## LaMg2Sn (P4/mmm)
r²SCAN results
convex hull distance ΔE_hull: 91 meV per atom
cohesive energy: 3.09 eV/atom
electronic DOS g(EF): 0.41 per eV per atom
Sommerfeld parameter γ from the bare DOS at EF: 3.92 mJ/(mol K²)
ρ_calc: 4.73 g cm⁻³
SOC-corrected formation energy: -0.441 eV/atom

## Br8Ce2Rb (P-1)
r2SCAN+U results
convex hull distance ΔE_hull: 49 meV per atom
electronic DOS g(EF): 0.85 per eV per atom
Sommerfeld parameter γ from the bare DOS at EF: 22.1 mJ/(mol K²)
ρ_calc: 3.94 g cm⁻³

## Ca2CdO3 (P-3m1)
r²SCAN results
standard entropy at 298.15 K: 133.14 J/(mol K)

## Fe6Ga (R-3m)
r2SCAN, quasi-harmonic to first order, at constant pressure, with the electrons' part, if any results
heat capacity at constant pressure at 300 K (r2SCAN): 165.2 J/(mol K)

## Cu3Pd4Ta (I4/mmm)
r²SCAN results
convex hull distance ΔE_hull: 44 meV per atom
cohesive energy: 4.75 eV/atom
electronic DOS g(EF): 0.46 per eV per atom
Sommerfeld parameter γ from the bare DOS at EF: 8.64 mJ/(mol K²)
ρ_calc: 11.84 g cm⁻³
SOC-corrected formation energy: -0.249 eV/atom

## PdRuSi2Y (I-4m2)
r²SCAN results
convex hull distance ΔE_hull: 13 meV per atom
cohesive energy: 5.73 eV/atom
electronic DOS g(EF): 0.47 per eV per atom
Sommerfeld parameter γ from the bare DOS at EF: 5.50 mJ/(mol K²)
ρ_calc: 7.08 g cm⁻³

## Ru5Si3 (P63/mcm)
r²SCAN results
convex hull distance ΔE_hull: 68 meV per atom
cohesive energy: 6.11 eV/atom
electronic DOS g(EF): 0.54 per eV per atom
Sommerfeld parameter γ from the bare DOS at EF: 10.16 mJ/(mol K²)
ρ_calc: 9.30 g cm⁻³

## A15 Ti3Ir (Pm-3n)
PBEsol+DMFT results
electronic specific heat coefficient: 18.880 mJ/(mol K²)
lab value: Sommerfeld coefficient 22.48 mJ/(mol K²) (from the heat capacity, on a polycrystal)

## CuNb2Sb3 (P-4m2)
PBEsol+DMFT results
electronic specific heat coefficient: 10.032 mJ/(mol K²)

## O7P2V (C2/c)
r2SCAN+U results
heat capacity at 50 K and constant volume: 19 J/(mol K)
heat capacity at 100 K and constant volume: 58 J/(mol K)
heat capacity at 200 K and constant volume: 118 J/(mol K)
heat capacity at 298 K and constant volume: 155 J/(mol K)
heat capacity at 600 K and constant volume: 210 J/(mol K)
heat capacity at 1000 K and constant volume: 233 J/(mol K)

## As2Ca4S (I-42d)
r²SCAN results
vib. entropy (50 K): 20.3 J/(mol K)
vib. entropy (100 K): 76.3 J/(mol K)
vib. entropy (200 K): 170.8 J/(mol K)
vib. entropy (298 K): 235.2 J/(mol K)
vib. entropy (600 K): 353.5 J/(mol K)
vib. entropy (1000 K): 441.7 J/(mol K)

## FePdSb2Ti2 (I-42d)
r²SCAN results
heat capacity at 50 K and constant volume: 31.2 J/(mol K)
heat capacity at 100 K and constant volume: 84.6 J/(mol K)
heat capacity at 200 K and constant volume: 127.2 J/(mol K)
heat capacity at 298 K and constant volume: 138.6 J/(mol K)
heat capacity at 600 K and constant volume: 147.0 J/(mol K)
heat capacity at 1000 K and constant volume: 148.8 J/(mol K)

## Ni4PtZr (F-43m), at 7.5 GPa
PBEsol+DMFT results
electronic specific heat coefficient: 21.354 mJ/(mol K²)

## HfMg2 (I4/mmm)
r²SCAN results
convex hull distance ΔE_hull: 82 meV per atom
cohesive energy: 3.18 eV/atom
electronic DOS g(EF): 0.43 per eV per atom
Sommerfeld parameter γ from the bare DOS at EF: 3.03 mJ/(mol K²)
ρ_calc: 5.79 g cm⁻³
SOC-corrected formation energy: 0.080 eV/atom

## CoRh2V3 (Cmmm)
r²SCAN results
convex hull distance ΔE_hull: 69 meV per atom
cohesive energy: 5.21 eV/atom
electronic DOS g(EF): 0.86 per eV per atom
Sommerfeld parameter γ from the bare DOS at EF: 12.18 mJ/(mol K²)
ρ_calc: 8.92 g cm⁻³

## BGa2P3 (P3m1)
GGA-PBEsol results
standard entropy at 298.15 K: 129.60 J/(mol K)

## Zr3Ni6Al2 (Im-3m)
r2SCAN, quasi-harmonic to first order, at constant pressure, with the electrons' part, if any results
heat capacity at constant pressure at 300 K (r2SCAN): 261 J/(mol K)

## Al4Cu (I4/mmm)
PET-OMAD-S (machine-learned potential) results
lowest zone-center optical phonon frequency (negative if imaginary): 80.33 1/cm
mean coefficient of linear thermal expansion at T = 300 K: 14.67 ×10⁻⁶ K⁻¹
overall Grueneisen parameter (T = 300 K): 1.437
heat capacity at constant pressure (300 K): 116.90 J/(mol K)
standard entropy at 298.15 K: 144.35 J/(mol K)

## Pd7Ag3 (C2/m)
r²SCAN results
convex hull distance ΔE_hull: 13 meV per atom
cohesive energy: 3.76 eV/atom
electronic DOS g(EF): 0.91 per eV per atom
Sommerfeld parameter γ from the bare DOS at EF: 21.6 mJ/(mol K²)
ρ_calc: 11.41 g cm⁻³

## magnesium silver antimonide (MgAgSb) (Pnma)
r²SCAN results
convex hull distance ΔE_hull: 46 meV per atom
cohesive energy: 2.62 eV/atom
electronic DOS g(EF): 0.07 per eV per atom
Sommerfeld parameter γ from the bare DOS at EF: 0.48 mJ/(mol K²)
ρ_calc: 6.27 g cm⁻³
SOC-corrected formation energy: -0.240 eV/atom

## Ag2CdO4 (I41/amd)
r²SCAN results
vib. entropy (50 K): 21.0 J/(mol K)
vib. entropy (100 K): 56.7 J/(mol K)
vib. entropy (200 K): 119.7 J/(mol K)
vib. entropy (298 K): 170.8 J/(mol K)
vib. entropy (600 K): 278.6 J/(mol K)
vib. entropy (1000 K): 364.0 J/(mol K)

## Ni13Ti3 (P-6m2)
PBEsol+DMFT results
electronic specific heat coefficient: 74.96 mJ/(mol K²)

## O5VY2 (C2/c)
r2SCAN+U results
heat capacity at 50 K and constant volume: 24.0 J/(mol K)
heat capacity at 100 K and constant volume: 68.0 J/(mol K)
heat capacity at 200 K and constant volume: 126.4 J/(mol K)
heat capacity at 298 K and constant volume: 155.2 J/(mol K)
heat capacity at 600 K and constant volume: 185.6 J/(mol K)
heat capacity at 1000 K and constant volume: 194.4 J/(mol K)

## Sc2ZrTe4 (C2/m)
r2SCAN+rVV10 results
convex hull distance ΔE_hull: 30 meV per atom
cohesive energy: 4.80 eV/atom
electronic DOS g(EF): 0.23 per eV per atom
Sommerfeld parameter γ from the bare DOS at EF: 3.85 mJ/(mol K²)
ρ_calc: 5.82 g cm⁻³
SOC-corrected formation energy: -1.298 eV/atom